Comparing methods with experiment: electronic dielectric constant

TbScO3 (Pnma): calculated: DFT (r2SCAN) 4.39; hybrid DFT (HSE06) 4.12; r²SCAN shifted to the HSE06 gap 4.01 | measured: 4.2 (single crystal, oscillator fit of polarized infrared reflectivity)
cubic BaZrO3 (Pm-3m): calculated: DFT-PBEsol 4.933; DFT (r2SCAN) 4.48; hybrid DFT (HSE06) 4.25; DFT-PBE 4.87; DFT (LDA) 4.922 | measured: 4
AlN (F-43m): calculated: DFT-PBEsol 4.638; DFT (r2SCAN) 4.256; DFT-PBE 4.618; hybrid DFT (HSE06) 4.2; DFT (LDA) 4.559 | measured: 4.2 (zinc blende)
hexagonal La2O3 (P-3m1): calculated: hybrid DFT (HSE06) 4.16; DFT-PBEsol 4.871; DFT (LDA) 4.84; DFT (r2SCAN) 4.45; DFT-PBE 4.754 | measured: 4 (from refractive index squared)
rock-salt RbF (Fm-3m): calculated: DFT-PBE 2.06; DFT (r2SCAN) 2.04; DFT (LDA) 2.23; PBE0 1.97; hybrid DFT (HSE06) 1.97 | measured: 1.93 (NaCl structure, 290 K); 1.9 (table mostly at 300 K)
rock-salt LiBr: calculated: DFT (LDA) 3.692; hybrid DFT (HSE06) 3.24; PBE0 3.23; DFT-PBEsol 3.565; DFT (r2SCAN) 3.216 | measured: 3.16 (NaCl structure, 290 K); 3.2 (square of refractive index); 3.22; 3.17
C40 CrSi2 (P6222): calculated: r²SCAN shifted to the HSE06 gap 20.6; DFT (r2SCAN) 26.78; hybrid DFT (HSE06) 23.5 | measured: 30 (optical reflectivity); 28.1
ZrNCl (R-3m): calculated: PBE+D3(BJ) 5.605; r²SCAN+rVV10 shifted to the HSE06 gap 5.33; DFT (LDA) 5.741; DFT (r2SCAN) 5.17; r²SCAN+D4 with independent particles and r²SCAN+D4's gap 5.68 | measured: 5 (in the basal plane, optical reflectivity)
rutile MgF2 (P42/mnm): calculated: DFT (r2SCAN) 1.95; PBE0 1.91; hybrid DFT (HSE06) 1.92; DFT-PBE 1.971; HSEsol 1.94 | measured: 1.9 (rutile)
Ruddlesden–Popper Sr4Ti3O10: calculated: hybrid DFT (HSE06) 4.65; r²SCAN+D3(BJ) 5.093; DFT (r2SCAN) 5.09; r²SCAN shifted to the HSE06 gap 4.61; DFT-PBEsol 5.658 | measured: 4.7 (powder, infrared reflectivity fit)
chalcopyrite CuGaSe2 (I-42d): calculated: r²SCAN with independent particles and HSE06's gap, on the r²SCAN structure 8.16; an independent-particle absorption spectrum (r²SCAN, shifted to HSE06's gap), by independent particles 8.16; r²SCAN shifted to the HSE06 gap 8.16; DFT (r2SCAN) 9.5; hybrid DFT (HSE06) 7.61 | measured: 7.3 (chalcopyrite, from refractive index squared)
chalcopyrite AgInSe2 (I-42d): calculated: DFT (r2SCAN) 8.46; r²SCAN+rVV10 shifted to the HSE06 gap 7.61; r²SCAN+rVV10 with independent particles and HSE06's gap, on the r²SCAN+rVV10 structure 7.61; r²SCAN+rVV10 with independent particles and r²SCAN+rVV10's gap, on the r²SCAN+rVV10 structure 8.9 | measured: 7.2 (chalcopyrite)
β-Mg2Si: calculated: DFT (r2SCAN) 12.77; hybrid DFT (HSE06) 12.9; DFT (LDA) 15.5; DFT-PBEsol 15.5; DFT-PBE 15.4 | measured: 13.3 (300 K, quoted from Madelung's handbook)
perovskite KZnF3 (Pm-3m): calculated: DFT-PBE 2.37; HSE06+D3 2.19; r²SCAN with independent particles and G0W0's gap, on the r²SCAN structure 2.06; DFT-PBEsol 2.404; PBE0 2.17 | measured: 2.17 (single crystal, infrared reflectivity at room temperature); 2.34 (cubic perovskite)
La2CoMnO6 (P21/c): calculated: r²SCAN+U and PBEsol+U 7.92; hybrid DFT (HSE06) 5.87; r²SCAN+U shifted to the HSE06 gap 5.86 | measured: 3.84 (monoclinic double perovskite, ceramic, 300 K, infrared reflectivity); 4.9 (monoclinic ordered double perovskite, ceramic, 300 K, infrared reflectivity fit)
hexagonal LaCl3 (P63/m): calculated: DFT (r2SCAN) 3.55; DFT-PBE 3.737; DFT-PBEsol 3.921; r²SCAN+D3(BJ)-ATM 3.583; DFT (LDA) 3.952 | measured: 3.71 (hexagonal, single crystal, in the basal plane, IR reststrahlen reflection fit)